Within r2SCAN, ScHf₂Ti₃ (space group P-62m) is found to have a mean atoms-in-molecules (AIM) charge on Sc of 1.18 e and a mean atoms-in-molecules (AIM) charge on Hf of -0.80 e. Within r2SCAN, Ni on ZnO(000-1) is found to have a γ_int of 1.72 J/m2. Cu₃MnSe₂S₂ (space group Cmm2) was studied in r2SCAN, where its site-averaged Mn spin moment (incl. induced contributions) equals 2 μ_B. a-GeSe (atomic ratio Ge:Se = 39:61) was studied in r2SCAN+rVV10 (remark: a learned potential made the glass), where its volumetric mass density equals 4.45 g cm⁻³. Experiment gives LiBr (Fm-3m) a shear modulus of 15.06 GPa (rock salt, 295 K, Hill average of single-crystal elastic constants, ultrasonic pulse), a Young's modulus of 37.67 GPa (NaCl structure, polycrystal, 298 K, Voigt-Reuss-Hill average of single-crystal constants, from single-crystal elastic constants), a Poisson's ratio of 0.256 (298 K, isotropic value quoted from compiled elastic data), a density of 3464 kg/m³ (298 K) and a bulk modulus of 23.8 GPa (NaCl structure, 298 K, adiabatic). Within r2SCAN, rock-salt LiBr (space group Fm-3m) is found to have a shear modulus of elasticity of 18.5 GPa, a tensile modulus of 45.5 GPa, a Poisson's ratio σ of 0.23, a crystal density of 3.50 g cm⁻³, a bulk modulus (K) of 27.9 GPa and a Ranganathan–Ostoja-Starzewski anisotropy index of 0.14. CuZrNS (space group R-3m) was studied in r2SCAN shifted to the HSE06 gap, where its zero-frequency electronic refractive index equals 2.88, its high-frequency dielectric constant equals 8.31, its refractive index at a wavelength of 589 nm equals 3.10, its long-wavelength Δn equals 0.138, its refractive-index anisotropy at 589 nm equals 0.165 and its photon energy at which the direct absorption coefficient reaches 1 μm⁻¹ equals 2.94 eV. VIr₂Pt (space group P4/mmm) was studied in r2SCAN, where its lightness in the CIE L*a*b* color space equals 85, its a* equals 0.00, its b* (CIELAB color) equals -1 and its CIELAB chroma C* equals 1. In the lab, Ge3N4 (Fd-3m) shows a shear modulus of 188 GPa (laser ultrasonics). γ-Ge3N4 (space group Fd-3m) was studied in AM05, where its shear modulus (isotropic average) equals 169 GPa, its isotropic Young's modulus equals 408 GPa, its orientation-averaged Poisson's ratio equals 0.208, its C11 equals 378 GPa, its C12 equals 160 GPa and its C13 equals 160 GPa.